FeIrO4 [I41md] | r2SCAN+U, harmonic | ratio of the lowest phonon gap's upper edge to its lower (1 if there is no gap) by r2SCAN+U 1.1 | zero-point energy by r2SCAN+U 72.2 meV per atom | vibrational entropy at 298 K by r2SCAN+U 102.0 J/(mol K)
LiNi3O4 [Pm-3m] | r2SCAN+U, harmonic | ratio of the lowest phonon gap's upper edge to its lower (1 if there is no gap) by r2SCAN+U 1 | zero-point energy by r2SCAN+U 61.8 meV per atom | vibrational entropy at 298 K by r2SCAN+U 140.0 J/(mol K) | harmonic heat capacity per volume at 298 K by r2SCAN+U 3.85 MJ/(m³·K)
monoclinic Na3CaFe2P3O12 [C2/c, monoclinic] | harmonic phonons (r2SCAN+U, with PBEsol+U's Born charges) | ratio of the lowest phonon gap's upper edge to its lower (1 if there is no gap) by r2SCAN+U 1.11 | zero-point energy by r2SCAN+U 78.2 meV per atom | vibrational entropy at 298 K by r2SCAN+U 426 J/(mol K) | harmonic heat capacity at 298 K by r2SCAN+U 374 J/(mol K)
Th2S3-type Ti2O3 | harmonic phonons (r2SCAN+U, with PBEsol+U's Born charges) | ratio of the lowest phonon gap's upper edge to its lower (1 if there is no gap) by r2SCAN+U 1 | zero-point energy by r2SCAN+U 73.7 meV per atom | vibrational entropy at 298 K by r2SCAN+U 72.0 J/(mol K) | harmonic heat capacity at 298 K by r2SCAN+U 91.5 J/(mol K) | harmonic heat capacity per volume at 298 K by r2SCAN+U 3.29 MJ/(m³·K) [measured: Ti2O3 (R-3c): standard entropy 78.8 J/(mol K) (298.15 K, evaluated table of thermochemical data); Ti2O3 (corundum structure, R-3c): heat capacity 97.4 J/(mol K) (300 K)]
orthorhombic WInO4 [Cmmm, orthorhombic] | harmonic phonons (r2SCAN+U, with PBEsol+U's Born charges) | ratio of the lowest phonon gap's upper edge to its lower (1 if there is no gap) by r2SCAN+U 1 | zero-point energy by r2SCAN+U 68.3 meV per atom | vibrational entropy at 298 K by r2SCAN+U 115.2 J/(mol K) | harmonic heat capacity at 298 K by r2SCAN+U 112.8 J/(mol K)
orthorhombic V2HfO6 [Pbcn, orthorhombic], element: O | harmonic phonons (r2SCAN+U, with PBEsol+U's Born charges) | ratio of the lowest phonon gap's upper edge to its lower (1 if there is no gap) by r2SCAN+U 1 | zero-point energy by r2SCAN+U 72.8 meV per atom | vibrational entropy at 298 K by r2SCAN+U 150.3 J/(mol K) | harmonic heat capacity at 298 K by r2SCAN+U 164.7 J/(mol K) | mean frequency of O's phonons by r2SCAN+U 454 cm⁻¹ | mean force constant of O by r2SCAN+U 224 N/m
triclinic V6O11 [P-1, triclinic] | harmonic phonons (r2SCAN+U, with PBEsol+U's Born charges) | ratio of the lowest phonon gap's upper edge to its lower (1 if there is no gap) by r2SCAN+U 1 | zero-point energy by r2SCAN+U 72.6 meV per atom | vibrational entropy at 298 K by r2SCAN+U 265 J/(mol K) | harmonic heat capacity at 298 K by r2SCAN+U 313 J/(mol K) [measured: standard entropy 322.38 J/(mol K) (298 K)]
rhombohedral CuGdO2 [R-3m, rhombohedral] | harmonic phonons (r2SCAN+U, with PBEsol's Born charges) | ratio of the lowest phonon gap's upper edge to its lower (1 if there is no gap) by r2SCAN+U 1.05 | zero-point energy by r2SCAN+U 52.5 meV per atom | vibrational entropy at 298 K by r2SCAN+U 106.0 J/(mol K) | harmonic heat capacity at 298 K by r2SCAN+U 82.8 J/(mol K)
monoclinic Ni4Pr8O17 [C2, monoclinic], element: O | r2SCAN+U, harmonic | ratio of the lowest phonon gap's upper edge to its lower (1 if there is no gap) by r2SCAN+U 1.01 | zero-point energy by r2SCAN+U 54.5 meV per atom | vibrational entropy at 298 K by r2SCAN+U 670 J/(mol K) | mean frequency of O's phonons by r2SCAN+U 370 cm⁻¹ | mean force constant of O by r2SCAN+U 148 N/m | root-mean-square displacement of O along one axis at 0 K by r2SCAN+U 0.0596 Å
rhombohedral CrLi3F6 [R3, rhombohedral] | harmonic phonons (r2SCAN+U, with PBEsol+U's Born charges) | ratio of the lowest phonon gap's upper edge to its lower (1 if there is no gap) by r2SCAN+U 1 | zero-point energy by r2SCAN+U 60.6 meV per atom | vibrational entropy at 298 K by r2SCAN+U 192 J/(mol K) | harmonic heat capacity at 298 K by r2SCAN+U 200 J/(mol K)
rhombohedral WSc3O6 [R-3, rhombohedral] | harmonic phonons (r2SCAN+U, with PBEsol+U's Born charges) | ratio of the lowest phonon gap's upper edge to its lower (1 if there is no gap) by r2SCAN+U 1 | zero-point energy by r2SCAN+U 66.9 meV per atom | vibrational entropy at 298 K by r2SCAN+U 176 J/(mol K) | harmonic heat capacity at 298 K by r2SCAN+U 191 J/(mol K)
orthorhombic Ni3CuO4 [Cmmm, orthorhombic] | harmonic phonons (r2SCAN+U, with PBEsol+U's Born charges) | ratio of the lowest phonon gap's upper edge to its lower (1 if there is no gap) by r2SCAN+U 1 | zero-point energy by r2SCAN+U 58.3 meV per atom | vibrational entropy at 298 K by r2SCAN+U 157.6 J/(mol K) | harmonic heat capacity at 298 K by r2SCAN+U 162.4 J/(mol K) | harmonic heat capacity per volume at 298 K by r2SCAN+U 3.64 MJ/(m³·K)